Calculated properties

vdW-DF-cx gives Zn4SeS2Te [Cm] (+1.2% uniaxial strain along [100]) a calculated smallest valence-to-conduction band gap at the same k-point of 0.849 eV.

HISS+SOC gives CsK3AuCl3 [Pm-3m] ((111) plane strained biaxially by -3%) a calculated smallest valence-to-conduction band gap at the same k-point of 4.510 eV.

HSE06+D3(BJ) gives ordered HfI0.5Cl0.5Br2 [Pm] a calculated smallest valence-to-conduction band gap at the same k-point of 0.849 eV.

CAM-B3LYP predicts that Pb3Sn3S4Se2 [P3m1] (remark: doubtful: it relaxed to a cell whose proportions differ from the given one's by over 8%) has a calculated smallest valence-to-conduction band gap at the same k-point of 3.367 eV.

GW (G₀W₀@r²SCAN) gives Pb4SnSTe4 [R-3m] a calculated smallest valence-to-conduction band gap at the same k-point of 0.671 eV.

HSE06+D3 predicts that ZrSe2O6 [P-3m1] ((0001) plane strained biaxially by -3%) (remark: doubtful: it relaxed to a cell whose proportions differ from the given one's by over 8%) has a calculated smallest valence-to-conduction band gap at the same k-point of 5.623 eV, a ΔE vs. the undeformed cell of 17.54 meV atom⁻¹ and an avg. in-plane stress (+ = tension) of -5.299 GPa.

LDA gives ordered Ba0.8Ca0.2O [I4/m] (same cell size and shape as Sr4CaO5) a calculated smallest valence-to-conduction band gap at the same k-point of 1.831 eV.

HSEsol predicts that ordered Mg0.5Cd0.5O [R-3m] has a calculated smallest valence-to-conduction band gap at the same k-point of 3.317 eV.

evGW0@r²SCAN gives SrC2N2Se2 [C2/c] a calculated smallest valence-to-conduction band gap at the same k-point of 6.118 eV.

HSE06 gives Y2SnTe4 [C2/m] a calculated smallest valence-to-conduction band gap at the same k-point of 1.512 eV and an orientationally averaged effective hole mass (harmonic average) of 0.527 m0.

HSE06 predicts that Cu2CdPbSTe3 [Cm] (same cell size and shape as Cu2CdGeSTe3) (remark: doubtful) has a calculated smallest valence-to-conduction band gap at the same k-point of 0.380 eV.

HSE06 predicts that the (100) surface of BaNb2O6 [Pbam] (6.1 Å film) has a calculated smallest valence-to-conduction band gap at the same k-point of 4.564 eV. Experimentally, bulk BaNb2O6 (C2221) has a band gap of 3.84 eV (powder, diffuse reflectance).

r²SCAN0 gives Mg6SnO8 [Fm-3m] a calculated smallest valence-to-conduction band gap at the same k-point of 6.833 eV.

evGW0@r²SCAN predicts that an atomically thin sheet of MoSeTe [P63mc] (2 layers thick) has a calculated smallest valence-to-conduction band gap at the same k-point of 1.297 eV.

LDA gives 2H-tungsten telluride (pressure: 4 GPa) a calculated smallest valence-to-conduction band gap at the same k-point of 0.878 eV.

HSE06 gives Pb3SnSeTe2S [Pmm2] a calculated smallest valence-to-conduction band gap at the same k-point of 0.482 eV.

HSE06 gives Ba2ScSbO6 [Fm-3m] (+1.5% biaxial strain in the (001) plane) a calculated smallest valence-to-conduction band gap at the same k-point of 5.173 eV. As measured, unstrained Ba2ScSbO6 (Fm-3m) has a band gap of 4.2 eV (powder, diffuse reflectance).

HSE06 predicts that Na2GeMoN4 [I-4] (under uniaxial strain of -0.8% in the [001] direction) has a calculated smallest valence-to-conduction band gap at the same k-point of 3.089 eV.

DD-r²SCANH predicts that ordered MgGe0.5Si0.5N2 [I-4] has a calculated smallest valence-to-conduction band gap at the same k-point of 5.763 eV.

HSE06 gives tetragonal perovskite lead titanium oxide (+0.75% shear, axes [001] and [100]) a calculated smallest valence-to-conduction band gap at the same k-point of 4.008 eV.

HSE06 predicts that Ga2B2N3As [Cm] has a calculated smallest valence-to-conduction band gap at the same k-point of 0.931 eV and an orientationally averaged effective hole mass (harmonic average) of 0.380 m0.

HISS+SOC predicts that stannite Cu2ZnGeSe4 [I-42m] (+3% uniaxial strain along [110]) has a calculated smallest valence-to-conduction band gap at the same k-point of 1.209 eV, a ΔE vs. the undeformed cell of 5.241 meV atom⁻¹ and an applied uniaxial stress (σ > 0 for tension) of 2.565 GPa. In experiments on unstrained Cu2ZnGeSe4 (I-4), the band gap is 1.38 eV (powder, diffuse reflectance).

BLYP gives Sr6SbP5 [P31m] (same cell size and shape as Ca6SbP5) a calculated smallest valence-to-conduction band gap at the same k-point of 0.978 eV.

GW (G₀W₀@PBEsol) predicts that In3Ga2AlP6 [Pm] has a calculated smallest valence-to-conduction band gap at the same k-point of 1.749 eV.

B1WC gives NaAuI6 [P-1] a calculated smallest valence-to-conduction band gap at the same k-point of 1.715 eV.

DD-r²SCANH predicts that α-mercuric sulfide (+3% (0001) biaxial strain, out-of-plane dimension fixed) has a calculated smallest valence-to-conduction band gap at the same k-point of 2.731 eV. When unstrained HgS (cinnabar (alpha), P3121) is measured, the band gap is 2.1 eV (direct).

HSE06 predicts that In6AsP3Sb2 [P1] has a calculated smallest valence-to-conduction band gap at the same k-point of 0.483 eV.

HISS+SOC gives zinc-blende MgSe [F-43m] (+1.12% shear strain between [001] and [110]) a calculated smallest valence-to-conduction band gap at the same k-point of 3.908 eV and an orientationally averaged effective hole mass (harmonic average) of 0.534 m0. As measured, unstrained MgSe (zinc blende, F-43m) has a band gap of 4.05 eV (300 K).

HSE06 predicts that ordered Hg0.25Zn0.75Se0.25Te0.75 [Pmm2] has a calculated smallest valence-to-conduction band gap at the same k-point of 1.222 eV.

HSE06+D3 gives AlSbSe [P21/m] a calculated smallest valence-to-conduction band gap at the same k-point of 2.278 eV, a G_VRH of 9.99 GPa, a Young's modulus (Voigt–Reuss–Hill average) of 24.55 GPa and a Hill-averaged Poisson ratio of 0.229.

HSE06 predicts that stannite-type CCdTS (under uniaxial strain of -1% in the [110] direction) has a calculated smallest valence-to-conduction band gap at the same k-point of 1.261 eV, a ΔE vs. the undeformed cell of 0.567 meV atom⁻¹ and an applied uniaxial stress (σ > 0 for tension) of -0.788 GPa. In the lab, unstrained Cu2CdSnS4 (I-42m) shows a band gap of 1.38 eV.

r2SCAN gives layered hexagonal MgMoN2 (under uniaxial strain of +2% in the [0001] direction) a calculated smallest valence-to-conduction band gap at the same k-point of 1.859 eV.